Within r2SCAN meta-GGA, fluorite-type Al$_2$Pt [Fm-3m] is found to have a N(E) within ~0.2 eV of E$_F$ of 0.375 states/eV per atom, a mean Fermi speed of 10.37 10⁵ m/s, a Drude plasma energy ħω_p averaged over directions of 8.144 eV and an orientation-averaged ρλ product of 8.232 10⁻¹⁶ Ω m².
Hf2Pd [I4/mmm] was studied in revPBE, where its N(E) within ~0.2 eV of E$_F$ equals 0.681 states/eV per atom and its mean Fermi speed equals 4.320 10⁵ m/s.
hexagonal NiSe [P6$_3$/mmc] was studied in TPSS, where its N(E) within ~0.2 eV of E$_F$ equals 0.633 states/eV per atom and its mean Fermi speed equals 4.123 10⁵ m/s.
hcp Hf [P63/mmc] was studied in DFT (PBE), where its N(E) within ~0.2 eV of E$_F$ equals 0.791 states/eV per atom, its mean Fermi speed equals 3.994 10⁵ m/s, its Hill-averaged shear modulus G$_H$ equals 56.28 GPa, its Young's modulus (Voigt–Reuss–Hill average) equals 144.0 GPa, its c$_{11}$ equals 183.0 GPa and its c$_{12}$ equals 72.13 GPa. Measurements on Hf (P63/mmc) find a shear modulus of 55.8 GPa (hcp), a Young's modulus of 138 GPa (hcp), a C11 of 181.1 GPa (hexagonal, single crystal, 293 K) and a C12 of 77.2 GPa (hcp, single crystal, 298 K, contains 4.1 mass% Zr).
Nb4Si2CN [P-3m1] was studied in DFT (PBE), where its N(E) within ~0.2 eV of E$_F$ equals 0.412 states/eV per atom.
Within DFT (PBEsol), cubic Nb$_3$Sb [Pm-3n] (remark: doubtful) is found to have a N(E) within ~0.2 eV of E$_F$ of 0.485 states/eV per atom.
Within DFT (PBE), B2 VRu [Pm-3m] (+5.4% shear strain between [001] and [110]) is found to have a N(E) within ~0.2 eV of E$_F$ of 1.653 states/eV per atom, a mean Fermi speed of 2.899 10⁵ m/s, a ΔE vs. the undeformed cell of 13.21 meV atom⁻¹ and a τ$_{shear}$ of 5.601 GPa.
Within DFT (PBEsol), tetragonal NbZrN$_2$ [P4/mmm] is found to have a N(E) within ~0.2 eV of E$_F$ of 0.460 states/eV per atom and a mean Fermi speed of 7.992 10⁵ m/s.
zinc-blende Sn$_{0.5}$Ge$_{0.5}$ ((001) biaxial strain, ε = -3%) was studied in revPBE, where its N(E) within ~0.2 eV of E$_F$ equals 0.027 states/eV per atom.
alpha-Sn [Fd-3m] (ε$_{biax}$ = +4.5% in the (001) plane, all other strains zero) was studied in rSCAN, where its N(E) within ~0.2 eV of E$_F$ equals 0.073 states/eV per atom.
Within r2SCAN meta-GGA, cubic YCu [Pm-3m] is found to have a N(E) within ~0.2 eV of E$_F$ of 0.559 states/eV per atom, a mean Fermi speed of 6.176 10⁵ m/s, a Drude plasma energy ħω_p averaged over directions of 5.339 eV and an orientation-averaged ρλ product of 11.31 10⁻¹⁶ Ω m².
hexagonal Au$_5$Ba [P6/mmm] was studied in DFT (PBE), where its N(E) within ~0.2 eV of E$_F$ equals 0.430 states/eV per atom.
Within DFT (PBE), hexagonal Ga$_2$Y [P6/mmm] is found to have a N(E) within ~0.2 eV of E$_F$ of 0.429 states/eV per atom and a mean Fermi speed of 6.286 10⁵ m/s.
Within LDA (VWN), WC-type NbN [P-6m2] (-1% biaxial strain in the (11-20) plane) is found to have a N(E) within ~0.2 eV of E$_F$ of 0.125 states/eV per atom.
Within DFT (PBEsol), Zr2Ag [I4/mmm] is found to have a N(E) within ~0.2 eV of E$_F$ of 0.655 states/eV per atom, a Drude plasma energy ħω_p averaged over directions of 4.191 eV, a ħω_p,ab of 4.004 eV, a c-axis unscreened plasma energy of 4.542 eV, an orientation-averaged ρλ product of 13.78 10⁻¹⁶ Ω m² and a basal-plane ρλ of 14.66 10⁻¹⁶ Ω m².
Within DFT-LDA, cubic AgCNi$_3$ [Pm-3m] (with the lattice vectors of MgCNi$_3$) is found to have a N(E) within ~0.2 eV of E$_F$ of 0.988 states/eV per atom and a max. atomic spin moment m$_s$ of 0.000 μB.
The (010) surface of Ta2WMo3 [Amm2] (9.2 Å film) was studied in DFT (PBEsol) (remark: doubtful), where its N(E) within ~0.2 eV of E$_F$ equals 0.735 states/eV per atom.
Within DFT (PBE), tetragonal Zn$_4$YLiGe$_4$ [P4mm] is found to have a N(E) within ~0.2 eV of E$_F$ of 0.201 states/eV per atom.
Within DFT (PBEsol), alpha-Ti [P63/mmc] is found to have a N(E) within ~0.2 eV of E$_F$ of 1.059 states/eV per atom, a mean Fermi speed of 2.601 10⁵ m/s, a Drude plasma energy ħω_p averaged over directions of 3.943 eV, a ħω_p,ab of 3.912 eV, a c-axis unscreened plasma energy of 4.005 eV and an orientation-averaged ρλ product of 11.40 10⁻¹⁶ Ω m². In experiments on it, the plasma energy is 2.52 eV (Drude fit by eye to infrared optical constants).
An isolated sheet of NbSSe (double layer, 180° relative rotation, Se facing a hollow of the other layer) was studied in r2SCAN meta-GGA, where its N(E) within ~0.2 eV of E$_F$ equals 0.857 states/eV per atom.
tetragonal CuMo [P4/mmm] (with the lattice vectors of AuCu) was studied in r2SCAN+SOC, where its N(E) within ~0.2 eV of E$_F$ equals 0.631 states/eV per atom and its mean Fermi speed equals 5.581 10⁵ m/s.
Within DFT (PBEsol), fluorite-type Ga$_2$Au (at 2.5 GPa) is found to have a N(E) within ~0.2 eV of E$_F$ of 0.293 states/eV per atom, a mean Fermi speed of 11.29 10⁵ m/s, a Drude plasma energy ħω_p averaged over directions of 7.661 eV and an orientation-averaged ρλ product of 10.40 10⁻¹⁶ Ω m².
monoclinic CuAl$_2$ [C2/m] was studied in DFT (PBEsol), where its N(E) within ~0.2 eV of E$_F$ equals 0.307 states/eV per atom.
Within DFT-LDA, C54 TiSi$_2$ [Fddd] is found to have a N(E) within ~0.2 eV of E$_F$ of 0.353 states/eV per atom.